First-principles data

vdW-DF-cx predicts that Ta2CoP (space group Amm2) has a V/N of 14 Å^3/atom. r²SCAN gives Pt$_2$AuZn$_4$ (space group Cmmm) a V/N of 16 Å^3/atom. r²SCAN predicts that Ti$_{12}$SnBi$_3$ (space group Pmmm) has a V/N of 19 Å^3/atom. HISS predicts that ZrTaFe$_2$ (space group P4/mmm) (remark: doubtful) has a V/N of 17 Å^3/atom. PET-OMAD-S+D3(BJ) (machine-learned potential) predicts that C$_2$N$_2$S (space group Cmce) has a V/N of 18 Å^3/atom. As measured, C2N2S (Pbca) has a volume of 18.88 Å³/atom (diffraction). r²SCAN gives Ir2PtNi (space group I-4m2) (+0.75% biaxial strain in the (001) plane) a V/N of 14 Å^3/atom. r2SCAN+U predicts that Sr6Y3Cu8FeO22 (space group P2/m) has a V/N of 12 Å^3/atom. r2SCAN+rVV10 predicts that Co$_5$RhTe$_{12}$ (space group C2/m) has a V/N of 23 Å^3/atom. HSE gives GeO$_2$ (space group I$\bar{4}$3m) a V/N of 21 Å^3/atom. Measurements on GeO2 (P42/mnm) find a volume of 9.20 Å³/atom (diffraction). HSE predicts that NbTi$_3$C$_4$ (space group Cmmm) has a V/N of 10 Å^3/atom. r²SCAN predicts that Zn$_3$Ga$_3$Al (space group R$\bar{3}$) has a V/N of 16 Å^3/atom. WC predicts that Cs$_6$OS$_2$ (space group P$\bar{3}$m1) (under an applied pressure of 0.5 GPa) has a V/N of 33 Å^3/atom. r2SCAN+rVV10 gives RbKAg2Br4 (space group I222) a V/N of 31 Å^3/atom. r²SCAN gives ScBiO4 (space group Cmmm) (at 2 GPa) a V/N of 13 Å^3/atom. GGA-PBEsol gives ordered ZrSi$_{0.5}$Ge$_{0.5}$ (space group Pmn2$_1$) a V/N of 18 Å^3/atom. r²SCAN predicts that Mg$_5$CuGa$_4$ (space group P4/mmm) has a V/N of 18 Å^3/atom.